{"formula": "InLuF6", "sg": "#225", "xc": "DFT-HSE06", "calculated smallest direct gap [eV]": 8.13}
{"formula": "Zr2VO5(PO4)", "sg": "C2/m", "xc": "DFT-r2SCAN", "ρ_calc [g/cm3]": 3.72, "E_compound − E_competing phases [meV/atom]": 23, "E_coh per atom [eV atom⁻¹]": 6.53}
{"formula": "Cu4EuSrO4", "sg": "#119", "xc": "DFT-r2SCAN", "incompressibility [GPa]": 85}
{"formula": "B1 silicon carbide", "xc": "GFN1-xTB (tight binding)", "cell volume per atom [Å³ per atom]": 9.2, "experiment": "SiC (R3m): volume 10.33 Å³/atom (diffraction)"}
{"formula": "PdSeS", "sg": "#198", "case": "wavelength: 633, thickness: 10", "xc": "DFT-r2SCAN", "CIELAB b*": -5, "chroma in the L*a*b* color space": 9, "fraction of incident solar radiation absorbed by a flat surface [%]": 47, "visible light transmittance of a 10 nm thick film [%]": 36, "bandwidth of hyperbolic dispersion [eV]": 0.00}
{"formula": "Cu3LiS2", "sg": "#12", "case": "non-spin-polarized", "xc": "r2SCAN+rVV10", "ρ_calc [g/cm3]": 4.72, "E_coh per atom [eV atom⁻¹]": 3.87}
{"formula": "Na2FeO4 (sodium ferrate)", "sg": "#227", "xc": "r2SCAN+U", "ρ_calc [g/cm3]": 3.22, "E_compound − E_competing phases [meV/atom]": 178}
{"formula": "GaO (gallium monoxide)", "sg": "#194", "xc": "r2SCAN+rVV10", "magnetic moment [μB/atom]": 0.00}
{"formula": "BaPbF6", "sg": "C2/m", "xc": "G0W0 with spin-orbit coupling", "calculated E_gap [eV]": 6.03}
{"formula": "NdKTe2", "sg": "#227", "xc": "DFT-PBE", "ρ_calc [g/cm3]": 4.82, "E_compound − E_competing phases [meV/atom]": 17}
{"formula": "GaB2N2P", "sg": "#119", "xc": "DFT (LDA)", "frequency of the lowest Γ-point optical mode (negative values denote imaginary frequencies) [cm^-1]": 227.9}
{"formula": "FeCoLaSrO6", "sg": "#146", "xc": "r2SCAN+U", "largest atom-resolved magnetic moment [Bohr magnetons]": 3.76, "magnetization [T]": 0.61, "magnetic energy difference ΔE = E_other − EFM (lowest-energy other order) [meV per magnetic atom]": 62}